Simulation summary

r2SCAN meta-GGA run on Ti4NiAg (space group P4/mmm) finished: states at the Fermi level = 0.68 per eV per atom
mBEEF run on PtAg (space group P4/nmm), (110) surface, 7.9 Å film finished: work function = 4.9 eV
r2SCAN+D3(BJ) run on In3GaSe2S2 (space group R3m), +2% biaxial strain in the (0001) plane finished: lattice constant a = 3.953 Å, lattice constant c = 48.49 Å, density = 4.830 g/cm³, mean distance to the nearest neighbour = 2.557 Å, shortest distance from S to its first shell of neighbours = 2.541 Å, longest distance from S to its first shell of neighbours = 2.544 Å
r2SCAN+D3(BJ) run on MgGa2GeO6 (space group C2/c), (110) surface, t_film = 12.9 Å finished: surface ionization energy = 7.6 eV
r2SCAN+rVV10 with HSE06 band edges run on zircon-type CaCrO4 (101)/cubic GaAs (110) stack finished: valence offset (film less substrate) = -3.37 eV, conduction offset (film less substrate) = -1.12 eV
r2SCAN+U run on Ca3Fe3SbSi2O14 (space group P321) finished: hole mass (in the ab plane) = 16 m_e, hole mass (along c) = 12 m_e
HSE06 hybrid DFT run on ordered CsNa0.5Li1.5As (space group Pm), K-for-Na substitution, 1 out of 4 finished: substitution energy = 0.5 eV
r2SCAN+U run on NaDyNiWO6 (space group P21) finished: vibrational free energy (50 K) = 64 meV/atom, vibrational free energy (100 K) = 63 meV/atom, vibrational free energy (200 K) = 53 meV/atom, vibrational free energy (298 K) = 36 meV/atom, vibrational free energy (600 K) = -53 meV/atom, vibrational free energy (1000 K) = -227 meV/atom
r2SCAN meta-GGA run on gamma-GaSe (space group R3m), inner-shell 2p electrons of Ga atoms, reference: gallium, in space group 64 finished: binding energy from the valence band top = 1117.18 eV, binding energy shift = 0.78 eV, initial state part of the shift = -0.08 eV, screening part of the shift = 0.86 eV
DD-RSH-CAM run on Li2GeO3 (space group Cmc21), Cr-for-Li substitution finished: transition level above valence band (+3/+2) = 0.66 eV, transition level below conduction band (+3/+2) = 7.43 eV, transition level above valence band (+2/+1) = 3.71 eV, transition level below conduction band (+2/+1) = 4.39 eV
r2SCAN meta-GGA run on Y2AgZn3Ga4 (space group P-4m2) finished: absorption of a small sphere in water (400 to 700 nm) = 14 μm²/μm³, absorption of a small sphere in water (700 to 1350 nm) = 5.1 μm²/μm³
r2SCAN+rVV10 run on SnS (space group P63mc) finished: field gradient Vzz (Sn) = -11.8 ×10²¹ V/m², field gradient's asymmetry (Sn) = 0.00, field gradient Vzz (S) = -1.90 ×10²¹ V/m², field gradient's asymmetry (S) = 0.00, quadrupole coupling size (S) = 3.19 MHz, highest NQR line (S) = 1.59 MHz
r2SCAN meta-GGA run on La2CuGa3 (space group Pmm2) finished: elastic constant (C11) = 76.6 GPa, elastic constant (C12) = 56.9 GPa, elastic constant (C13) = 52.9 GPa, elastic constant (C22) = 124 GPa, elastic constant (C23) = 49.6 GPa, elastic constant (C33) = 124 GPa
r2SCAN meta-GGA run on rhombohedral BiAlO3 (space group R3c) finished: largest shear thickness coupling k2 = 48.4 %, largest clamped film e31f = 6.40 C/m², largest harvesting figure = 45.1 GPa
r2SCAN+rVV10 with HSE06 band edges run on β-Mo2N (001)/tetragonal Ba2CaWO6 (110) contact (remark: this method failed a lab check: a barrier's change between two metals on one substrate) finished: electron barrier = 1.09 eV, hole barrier = 3.15 eV
r2SCAN+rVV10 run on C14H14B2N2O12Pt (space group P-1) finished: field gradient Vzz (N) = 1.87 ×10²¹ V/m², field gradient's asymmetry (N) = 0.81, quadrupole coupling size (N) = 0.926 MHz, highest NQR line (N) = 0.882 MHz, field gradient Vzz (B) = 2.97 ×10²¹ V/m², field gradient's asymmetry (B) = 0.27
HSE06 hybrid DFT run on elpasolite Cs2NaTbCl6, Br-for-Cl substitution, 1 out of 18 (remark: doubtful) finished: computed widest gap near the Fermi level = 5.962 eV [measured: Cs2NaTbCl6 (Fm-3m): optical gap = 5.08 eV (nanostructure, UV-vis absorption)]
r2SCAN + SOC run on Ca3Ga3SbSi2O14 (space group P321), electrons finished: Seebeck coefficient at 900 K (doping 1e+18 per cm³) = -538 μV/K, Seebeck coefficient at 900 K (doping 1e+19 per cm³) = -342 μV/K, Seebeck coefficient at 900 K (doping 1e+20 per cm³) = -159 μV/K
HSE06 + SOC run on C5H6BiCl4N (space group Cc), hole carriers finished: Seebeck coefficient at 600 K (doping 1e+18 per cm³) = 683 μV/K, Seebeck coefficient at 600 K (doping 1e+19 per cm³) = 485 μV/K, Seebeck coefficient at 600 K (doping 1e+20 per cm³) = 290 μV/K, Seebeck coefficient at 600 K (doping 1e+21 per cm³) = 116 μV/K
r2SCAN meta-GGA run on LaNiRuAs2 (space group P4/nmm) finished: elastic constant (C11) = 210 GPa, elastic constant (C12) = 118 GPa, elastic constant (C13) = 92.7 GPa, elastic constant (C33) = 213 GPa, elastic constant (C44) = 80.0 GPa, elastic constant (C66) = 74.0 GPa
r2SCAN meta-GGA run on Ba2NH (space group R-3m) finished: electron effective mass = 0.92 m_e
SOGGA run on YV2Al4 (space group I4/mmm), lattice fixed to that of YTi2Al4 finished: density of states within about 0.2 eV of the Fermi level = 0.634 states/eV per atom
r2SCAN+rVV10 run on trigonal SiTe2 (01-11)/cubic TaN (100), lattice match 2 finished: work of separation = 1.69 J/m², shortest distance across = 2.61 Å, contact potential = 1.84 eV
r2SCAN meta-GGA run on PdIn3 (space group Pnma) finished: bulk modulus = 77 GPa